Experimental results

| compound | cell volume [Å³], experimental |
|---|---|
| C8H24Cl2CuN4O8 (P-1, Z = 1, 297 K, diffraction) | 437 |
| Ba3W2O9 (Cs3Tl2Cl9 type, R-3c, hexagonal axes, 84 atoms per cell, neutron powder diffraction) | 1240 |
| Li8N2Te (I41md, 44 atoms per cell, 293 K, powder X-ray diffraction) | 535 |
| ScGe (Cmcm, 8 atoms per cell, powder, diffraction) | 152 |
| MgTa2O6 (tri-rutile, P42/mnm, Z = 2, powder, diffraction) | 205 |
| Ag2O (C3 (cuprite type), Pn-3m, Z = 2, diffraction) | 106 |
| SbO2 (Pna21, 24 atoms per cell, diffraction) | 308 |
| BaTiO3 (tetragonal perovskite, P4mm, Z = 1) | 64 |
| Cr5Si3 (Mn5Si3 type, P63/mcm, 16 atoms per cell, stabilised by about 1 wt% carbon impurity, X-ray diffraction) | 200 |
| MnNbSi (P-62m, Z = 3, diffraction) | 127 |
| Mn3O4 (I41/amd, 28 atoms per cell, diffraction) | 314 |
| SnGd3C (cubic antiperovskite, Pm-3m, Z = 1) | 120 |
| LiH (rock-salt, Fm-3m, Z = 4, single crystal, 298 K, deuteride, 6LiD isotopic composition, x-ray diffraction) | 67 |
| Cs4Zr3Se14 (C2/c, Z = 4, 153 K, diffraction) | 2680 |
| Hg2Rh (P4/mmm, Z = 1, diffraction) | 62 |
| AlNi (CsCl type, Pm-3m, 2 atoms per cell, 298 K) | 24 |
| OsTi (CsCl type, Pm-3m, Z = 1) | 29 |
| K11Li(MnO4)4 (I-42m, 64 atoms per cell) | 1080 |
| LaNiSb3 (beta, orthorhombic CePdSb3-type, Pbcm, 40 atoms per cell, single crystal, 298 K, single-crystal XRD) | 975 |
| Gd3Fe5O12 (garnet, Ia-3d, 160 atoms per cell, powder, glycine/nitrate ratio 0.5, X-ray diffraction) | 1940 |
| Al3Fe2Si (Fd-3m, 96 atoms per cell, single crystal, single-crystal X-ray diffraction) | 1260 |
| CoSb (B8_1, P63/mmc, 4 atoms per cell) | 67 |
| YNiPb (Pnma, 12 atoms per cell, Guinier powder X-ray diffraction) | 250 |
| V5Ge3 (W5Si3 type, I4/mcm, 32 atoms per cell) | 440 |
| CeMg3 (Fm-3m, 16 atoms per cell, diffraction) | 412 |
| Na3CuPHClO5 (Pnma, Z = 4, diffraction) | 610 |
| WSi2 (C11b, I4/mmm, 6 atoms per cell, as cast, x-ray powder diffraction) | 81 |
| Mg3BH3O3F3 (P63/m, 26 atoms per cell, diffraction) | 211 |
| Zn2TiO4 (P4122, 28 atoms per cell, powder) | 303 |
| TiCr2 (C15, Fd-3m, 24 atoms per cell) | 330 |
| Ge (diamond, Fd-3m, 8 atoms per cell) | 181 |
| YRhSn (Fe2P type, P-62m, Z = 3, X-ray diffraction) | 186 |